Simulation summary

scheelite-type YCrO₄, double counting: following, kelvin: 600 by PBEsol+DMFT at 600 K, paramagnetic -> gap of the paramagnet by DMFT 0.0 eV, paramagnet's largest lasting local moment along one axis by DMFT 1.0 μB, largest instantaneous local moment along one axis by DMFT 1.80 μB
CrNbVO₆ (No. 102), double counting: following, kelvin: 600 by PBEsol+DMFT at 600 K, paramagnetic -> gap of the paramagnet by DMFT 0.9 eV, paramagnet's largest lasting local moment along one axis by DMFT 2.9 μB, largest instantaneous local moment along one axis by DMFT 3.07 μB
Li2MnSiO4 (I-4), double counting: following, kelvin: 600 by PBEsol+DMFT at 600 K, paramagnetic -> gap of the paramagnet by DMFT 5.0 eV, paramagnet's largest lasting local moment along one axis by DMFT 4.8 μB, largest instantaneous local moment along one axis by DMFT 4.84 μB
CoGa2Se4 (I-4), double counting: following, kelvin: 600 by PBEsol+DMFT at 600 K, paramagnetic -> gap of the paramagnet by DMFT 1.7 eV, paramagnet's largest lasting local moment along one axis by DMFT 2.8 μB, largest instantaneous local moment along one axis by DMFT 2.86 μB
CsCoCl₄ (No. 88), double counting: following, kelvin: 600 by PBEsol+DMFT at 600 K, paramagnetic -> gap of the paramagnet by DMFT 1.5 eV, paramagnet's largest lasting local moment along one axis by DMFT 3.7 μB, largest instantaneous local moment along one axis by DMFT 3.72 μB
FeTi₂VO₇ (No. 2), double counting: following, kelvin: 600 by PBEsol+DMFT at 600 K, paramagnetic -> gap of the paramagnet by DMFT 0.7 eV, paramagnet's largest lasting local moment along one axis by DMFT 4.7 μB, largest instantaneous local moment along one axis by DMFT 4.73 μB
La₂NiAlO₆ (No. 12), double counting: following, kelvin: 600 by PBEsol+DMFT at 600 K, paramagnetic -> gap of the paramagnet by DMFT 0.0 eV, paramagnet's largest lasting local moment along one axis by DMFT 1.0 μB, largest instantaneous local moment along one axis by DMFT 1.34 μB
LiMnBO₃ (No. 2), double counting: following, kelvin: 600 by PBEsol+DMFT at 600 K, paramagnetic -> gap of the paramagnet by DMFT 5.0 eV, paramagnet's largest lasting local moment along one axis by DMFT 4.9 μB, largest instantaneous local moment along one axis by DMFT 4.87 μB
Mn₂TeO₆ (No. 14), double counting: following, kelvin: 600 by PBEsol+DMFT at 600 K, paramagnetic -> gap of the paramagnet by DMFT 1.1 eV, paramagnet's largest lasting local moment along one axis by DMFT 3.9 μB, largest instantaneous local moment along one axis by DMFT 3.97 μB
ilmenite-type MnVO₃ (No. 2), double counting: following, kelvin: 600 by PBEsol+DMFT at 600 K, paramagnetic -> gap of the paramagnet by DMFT 0.6 eV, paramagnet's largest lasting local moment along one axis by DMFT 4.8 μB
HgCr₂Se₄ (No. 186), double counting: following, kelvin: 600 by PBEsol+DMFT at 600 K, paramagnetic -> gap of the paramagnet by DMFT 0.6 eV, paramagnet's largest lasting local moment along one axis by DMFT 3.3 μB, largest instantaneous local moment along one axis by DMFT 3.49 μB; vs expt.: HgCr2Se4 (Fd-3m): band gap 0.3 eV (20 K, ARPES)
O'3-NaNiO₂ (No. 12), double counting: following, kelvin: 600 by PBEsol+DMFT at 600 K, paramagnetic -> gap of the paramagnet by DMFT 0.0 eV, paramagnet's largest lasting local moment along one axis by DMFT 1.0 μB, largest instantaneous local moment along one axis by DMFT 1.35 μB
Cs₂Mn₃Te₄ (No. 72), double counting: following, kelvin: 600 by PBEsol+DMFT at 600 K, paramagnetic -> gap of the paramagnet by DMFT 2.6 eV, paramagnet's largest lasting local moment along one axis by DMFT 4.8 μB, largest instantaneous local moment along one axis by DMFT 4.79 μB
TiOCl (No. 59), double counting: following, kelvin: 600 by PBEsol+DMFT at 600 K, paramagnetic -> gap of the paramagnet by DMFT 0.7 eV, paramagnet's largest lasting local moment along one axis by DMFT 1.0 μB, largest instantaneous local moment along one axis by DMFT 1.35 μB; vs expt.: TiOCl (orthorhombic FeOCl type, Pmmn): band gap 2.0 eV (optical spectroscopy)
spinel Li₂MnCl₄, double counting: following, kelvin: 600 by PBEsol+DMFT at 600 K, paramagnetic -> gap of the paramagnet by DMFT 5.8 eV, paramagnet's largest lasting local moment along one axis by DMFT 4.9 μB
MnHfO₃ (No. 148), double counting: following, kelvin: 600 by PBEsol+DMFT at 600 K, paramagnetic -> gap of the paramagnet by DMFT 4.7 eV, paramagnet's largest lasting local moment along one axis by DMFT 4.8 μB, largest instantaneous local moment along one axis by DMFT 4.87 μB
BeMnCl₄ (No. 7), double counting: following, kelvin: 600 by PBEsol+DMFT at 600 K, paramagnetic -> gap of the paramagnet by DMFT 5.5 eV, paramagnet's largest lasting local moment along one axis by DMFT 4.9 μB, largest instantaneous local moment along one axis by DMFT 4.87 μB
LaVS₃ (No. 62), double counting: following, kelvin: 600 by PBEsol+DMFT at 600 K, paramagnetic -> gap of the paramagnet by DMFT 0.0 eV, paramagnet's largest lasting local moment along one axis by DMFT 1.9 μB, largest instantaneous local moment along one axis by DMFT 2.36 μB
zincblende CoO (No. 216), double counting: following, kelvin: 600 by PBEsol+DMFT at 600 K, paramagnetic -> gap of the paramagnet by DMFT 2.7 eV, paramagnet's largest lasting local moment along one axis by DMFT 2.8 μB, largest instantaneous local moment along one axis by DMFT 2.87 μB
MnScTiO₄ (No. 15), double counting: following, kelvin: 600 by PBEsol+DMFT at 600 K, paramagnetic -> gap of the paramagnet by DMFT 0.6 eV, paramagnet's largest lasting local moment along one axis by DMFT 4.8 μB, largest instantaneous local moment along one axis by DMFT 4.85 μB
MnGeO₃ (No. 12), double counting: following, kelvin: 600 by PBEsol+DMFT at 600 K, paramagnetic -> gap of the paramagnet by DMFT 2.9 eV, paramagnet's largest lasting local moment along one axis by DMFT 4.8 μB, largest instantaneous local moment along one axis by DMFT 4.84 μB
BaCoTeO₆ (No. 149), double counting: following, kelvin: 600 by PBEsol+DMFT at 600 K, paramagnetic -> gap of the paramagnet by DMFT 0.7 eV, paramagnet's largest lasting local moment along one axis by DMFT 1.0 μB, largest instantaneous local moment along one axis by DMFT 1.55 μB
Cr₂BrCl₃ (No. 6), double counting: following, kelvin: 600 by PBEsol+DMFT at 600 K, paramagnetic -> gap of the paramagnet by DMFT 1.6 eV, paramagnet's largest lasting local moment along one axis by DMFT 4.0 μB, largest instantaneous local moment along one axis by DMFT 4.04 μB
CaFeO3 (Pnma), double counting: following, kelvin: 600 by PBEsol+DMFT at 600 K, paramagnetic -> gap of the paramagnet by DMFT 0.0 eV, paramagnet's largest lasting local moment along one axis by DMFT 3.7 μB, largest instantaneous local moment along one axis by DMFT 3.91 μB
Sr₂MgMn₂P₂O₂ (No. 139), double counting: following, kelvin: 600 by PBEsol+DMFT at 600 K, paramagnetic -> gap of the paramagnet by DMFT 0.9 eV, paramagnet's largest lasting local moment along one axis by DMFT 4.4 μB, largest instantaneous local moment along one axis by DMFT 4.48 μB
MnP₂O₆ (No. 15), double counting: following, kelvin: 600 by PBEsol+DMFT at 600 K, paramagnetic -> gap of the paramagnet by DMFT 5.4 eV, paramagnet's largest lasting local moment along one axis by DMFT 4.9 μB, largest instantaneous local moment along one axis by DMFT 4.88 μB
RbMnGa₂O₅ (No. 40), double counting: following, kelvin: 600 by PBEsol+DMFT at 600 K, paramagnetic -> gap of the paramagnet by DMFT 2.8 eV, paramagnet's largest lasting local moment along one axis by DMFT 4.0 μB, largest instantaneous local moment along one axis by DMFT 4.04 μB
Sr₂CrRuO₆ (No. 148), double counting: following, kelvin: 600 by PBEsol+DMFT at 600 K, paramagnetic -> gap of the paramagnet by DMFT 1.2 eV, paramagnet's largest lasting local moment along one axis by DMFT 2.8 μB, largest instantaneous local moment along one axis by DMFT 3.03 μB
CoMnSe₂ (No. 115), double counting: following, kelvin: 600 by PBEsol+DMFT at 600 K, paramagnetic -> gap of the paramagnet by DMFT 2.6 eV, paramagnet's largest lasting local moment along one axis by DMFT 4.8 μB, largest instantaneous local moment along one axis by DMFT 4.79 μB
Sr2NiTaO6 (C2/c), double counting: following, kelvin: 600 by PBEsol+DMFT at 600 K, paramagnetic -> gap of the paramagnet by DMFT 0.0 eV, paramagnet's largest lasting local moment along one axis by DMFT 1.0 μB, largest instantaneous local moment along one axis by DMFT 1.36 μB
Li₂FeGeO₄ (No. 31), double counting: following, kelvin: 600 by PBEsol+DMFT at 600 K, paramagnetic -> gap of the paramagnet by DMFT 2.6 eV, paramagnet's largest lasting local moment along one axis by DMFT 3.9 μB, largest instantaneous local moment along one axis by DMFT 3.87 μB
Mn₃(BO₃)₂ (No. 12), double counting: following, kelvin: 600 by PBEsol+DMFT at 600 K, paramagnetic -> gap of the paramagnet by DMFT 4.3 eV, paramagnet's largest lasting local moment along one axis by DMFT 4.9 μB, largest instantaneous local moment along one axis by DMFT 4.88 μB